According to r²SCAN+rVV10 with HSE06 band edges, a missing iodine atom in monoclinic ReI3 (#11) (site 4f at 0.15 0.59 0.98) (remark: further charges may be stable) has a zero phonon line (hole capture at charge 0) of 0.71 eV, a relaxation energy (hole capture at charge 0) of 0.21 eV, a mean phonon energy (hole capture at charge 0) of 14 meV and an emission peak if radiative (hole capture at charge 0) of 0.50 eV.

According to PBEsol, orthorhombic Ti3TaCN (#44) has a density of states within about 0.2 eV of the Fermi level of 0.424 states/eV per atom, a shear modulus (Hill average) of 108.8 GPa, a Young's modulus (Hill average) of 276.1 GPa, a Drude plasma energy (mean over directions) of 2.961 eV, a resistivity times mean free path, ρλ (mean over directions) of 19.20 10⁻¹⁶ Ω m² and a Poisson's ratio (Hill average) of 0.269.

At the r2SCAN level, rhombohedral MnHgNa2Cl6 (#146) (spins alternating (10-10) planes) shows a volume of 23.9 Å³ per atom.

At the r2SCAN level, monoclinic YSrF5 (#15) shows an elastic constant (C11) of 153 GPa, an elastic constant (C12) of 51.2 GPa, an elastic constant (C13) of 68.0 GPa, an elastic constant (C22) of 150 GPa, an elastic constant (C23) of 55.0 GPa and an elastic constant (C33) of 113 GPa.

According to PET-OMat-S+D3(BJ) (machine-learned potential), cubic TlAl3Au4Ti4 (#215) has a bulk modulus of 122 GPa.

According to r²SCANh, Hg15Cd16ZnO32 (C2/m) has a net magnetic moment of 0.00 μB per atom.

At the r²SCAN+U level, Sr2VWO6 (C2/m) shows a mean electron effective mass of 1.10 electron masses.

At the r2SCAN level, tetragonal FeSc4 (#87) (+1.5% uniaxial strain along [001]) shows a lattice constant a of 8.078 Å, a lattice constant c of 3.242 Å, a density of 3.700 g/cm³, a mean distance to the nearest neighbour of 2.697 Å, a shortest distance from Fe to its first shell of neighbours of 2.697 Å and a longest distance from Fe to its first shell of neighbours of 2.697 Å.

At the r²SCAN+DMFT at 600 K with a fixed double counting level, tetragonal AgPt4Mn (#123) (double counting: fixed, bands: r2scan, kelvin: 600) shows a magnetic ions' share of the states at the poorer edge of the gap by DMFT, taken as 0 if there is no gap or a wide band sets it of 0.00 % and a mean lasting moment of the Mn atoms by DMFT of 3.90 μB.

At the r2SCAN level, Cu3NiCr8S16 (R3m) shows a bulk modulus of 94 GPa.

At the HSE06 level, rhombohedral TiS2 (#166) shows a calculated band gap with spin-orbit coupling of 0.61 eV. Experiment gives TiS2 (C6 (CdI2 type), P-3m1) an optical gap of 0.7 eV (298 K, near-stoichiometric, slightly Ti-rich).

According to r2SCAN, the (110) surface of tetragonal MoB (#141) (slab: large) has an adsorption energy of F by r2SCAN of -0.85 eV.

At the r²SCAN+rVV10 level, monoclinic TiTe5 (#8) shows a gap slope with pressure of -80.5 meV/GPa, a calculated gap slope with log volume of 1.71 eV, a calculated least direct gap slope with log volume of 0.26 eV and a hydrostatic bulk modulus of 21.3 GPa.

According to r2SCAN, tetragonal BeSrAsF (#129) has a quadrupole coupling size (Be) of 0.015 MHz, a highest NQR line (Be) of 0.007 MHz, a field gradient Vzz (As) of -3.15 ×10²¹ V/m², a field gradient's asymmetry (As) of 0.00, a quadrupole coupling size (As) of 23.7 MHz and a highest NQR line (As) of 11.8 MHz.

According to PBEsol + spin-orbit coupling, ScZrBi (P4/nmm) has a resistivity rise at 300 K of 0.35 % per K, a resistivity at 77 K of 9.0 μΩ cm, a resistivity of 8nm wire along best of three axes at 300 K of 52 μΩ cm, a current weighted mean free path at 300 K of 3.3 nm, a Drude lifetime at 300 K of 8.6 fs and an electronic thermal conductivity by Wiedemann Franz at 300 K of 14 W/(m K).

At the r²SCAN+rVV10 with HSE06 band edges level, S on Sb's site in CdGaSbS (R3m) shows a transition level above valence band (+1/0) of 0.90 eV and a transition level below conduction band (+1/0) of 0.01 eV.

According to SevenNet-0 (machine-learned potential), tetragonal ZnSiN2 (#122) has a lowest optical phonon at the zone centre (negative if imaginary) of 172.0 cm⁻¹.

According to r2SCAN, the (001) surface of tetragonal AuTi2 (#139) (22.3 Å film) has a mean distance to the nearest neighbour of 2.822 Å, a distance between the film's outermost nuclei of 20.48 Å and a shortest distance between two atoms of 2.808 Å.

According to r2SCAN, Cd2Hg2ZnSe5 (Cm) (+1.5% biaxial strain in the (001) plane) has a lowest optical phonon at the zone centre (negative if imaginary) of 22.08 cm⁻¹.

At the r²SCAN+rVV10 level, tetragonal Sn3CaTe4 (#139) shows an electron mass (in the ab plane) of 0.17 m_e and an electron mass (along c) of 0.13 m_e.

According to r²SCAN+rVV10, the (110) surface of orthorhombic C6H12Cl2GeSe2 (#36) (top layer H, then Ge, from the bulk band edges) has a surface electron affinity of 2.18 eV.

At the r2SCAN level, ScPd5Al4 (P4/mmm) shows an interband ε2 (0.5 eV) of 61, an interband ε2 (0.75 eV) of 37, an interband ε2 (1 eV) of 23, an interband ε2 (1.25 eV) of 13, an interband ε2 (1.5 eV) of 8.3 and an interband ε2 (2 eV) of 5.7.

According to r²SCAN and PBEsol+U, hexagonal MnCa6N5 (#193) has a static dielectric constant of 14.1.

According to r2SCAN, Sc4NiPd3 (P4/mmm) has a bulk modulus of 120 GPa.

According to r²SCAN+rVV10, monoclinic UCa2K2Se6 (#12) has an energy above hull of 75 meV/atom, a cohesive energy of 4.26 eV/atom, a density of 4.24 g/cm³ and a formation energy with spin-orbit coupling of -1.692 eV/atom.

According to r²SCAN+D4, inverse spinel Fe2NiO4 (#74) has a formation energy of -1.63 eV per atom. Experimentally, Fe2NiO4 (Fd-3m) has a formation enthalpy of -1081.1 kJ/mol.

According to r²SCAN+rVV10, TlGaO2 (P212121) has a volume of 15.6 Å³ per atom.

At the r2SCAN level, the Mössbauer hyperfine parameters of 99Ru in rhombohedral Ga4Ir2RuMg (#166) shows an isomer shift against Ru metal (Ru) of -0.75 mm/s, a quadrupole coupling (Ru) of -0.08 mm/s, a field gradient Vzz (Ru) of -1.08 ×10²¹ V/m² and a field gradient's asymmetry (Ru) of 0.00.

At the r2SCAN level, CrPdAl2 (P4/mmm) shows a states at the Fermi level per eV per atom of its element (Cr 3d) of 0.44, a states at the Fermi level per eV per atom of its element (Pd 4d) of 0.18 and a states at the Fermi level per eV per atom of its element (Al 3p) of 0.19.

According to HSE06, tetragonal Zn3MgO4 (#115) has a calculated least direct gap of 2.87 eV, a density of 4.96 g/cm³ and an energy above competing phases of 36 meV/atom. In experiments on Zn3MgO4 (alloy, P63mc), the band gap is 3.83 eV (film, optical absorption).

According to r2SCAN, hexagonal Al6Sr2Ba (#191) has a resistivity times mean free path along worst axis of 53.4 ×10⁻¹⁶ Ω m².

According to r²SCAN+rVV10 with HSE06 band edges, a missing barium atom in orthorhombic Ba2OSe (#31) (site 2a at 0 0.07 0) has an emission width at 300 K (electron capture at charge -1) of 0.48 eV.